Simulation summary

Compound  Space group  Case  experiment  Method  Theoretical band gap [eV]
cubic Bi2Ge2O7  Fd-3m  +2.4% axial strain in the [001] direction  -  PBEsol  2.18
trigonal CdSn2Te4Zn  P3m1  superlattice with 1/1 periodicity  -  sX-LDA  0.29
trigonal NiO6PbU  P312  -  -  r2SCAN+U  1.49
rhombohedral ordered In0.8Al0.2P  R3m  -  In0.8Al0.2P (P63mc): band gap = 1.8 eV (nanostructure, 300 K, broad cathodoluminescence peak assigned to the shell)  PBEsol  0.89
rhombohedral Br6InPb2Tl  R3  -  -  HSE06  3.32
tetragonal AlCd2NaO4  I-42m  -  -  HSE06  2.79
tetragonal At4Li2Zn  I-42m  -  -  HSE06  3.28
cubic CdInLi2  F-43m  in the unit cell of Li2IrIn  -  HSE06  0.00
triclinic F6PdY  P-1  -  -  HSE06  2.81
AgFeCl5  C2/c  -  -  HSE06  0.99
MgCu2In  P63/mmc  (10-10) surface, 11.3 Å film  -  PBEsol  0.00
monoclinic HLiO3PTl  C2  -  -  r2SCAN+rVV10  4.47
rhombohedral AgCu2Sc4Zn  R-3m  -  -  PBEsol  0.00
tetragonal AcORuSb  P4/nmm  -  -  HSE06  0.00
BaY2O4  Pnma  -  -  r2SCAN0  5.94
tetragonal AsPd2Rh2Sb  P4mm  -  -  PBEsol  0.00
monoclinic C4H12Cu2F4N2O4  C2/c  -  -  HSE06  4.20
rhombohedral Pb4SnTe7Zn2  R3m  in the unit cell of Pb4Cd2SnTe7  -  HSE06  0.00
rhombohedral F30SeSr7Y6  R-3  -  -  HSE06  6.44
monoclinic Al13Co4  C2/m  -  -  r2SCAN  0.00
demicheleite-(Br) (BiBrS)  -  -  band gap = 1.95 eV (experimental value quoted from Springer Materials)  LDA (VWN)  1.81
tetragonal Cu2MnSe4Si  I-42m  under biaxial strain of +1.6% in the (001) plane, other dimensions fixed  -  HSE06  1.72
hexagonal OSn  P-62m  -  OSn (P4/nmm): band gap = 0.7 eV (indirect, approximate)  r2SCAN  0.00
orthorhombic CHfLa  Pmmn  -  -  HSE12s  0.00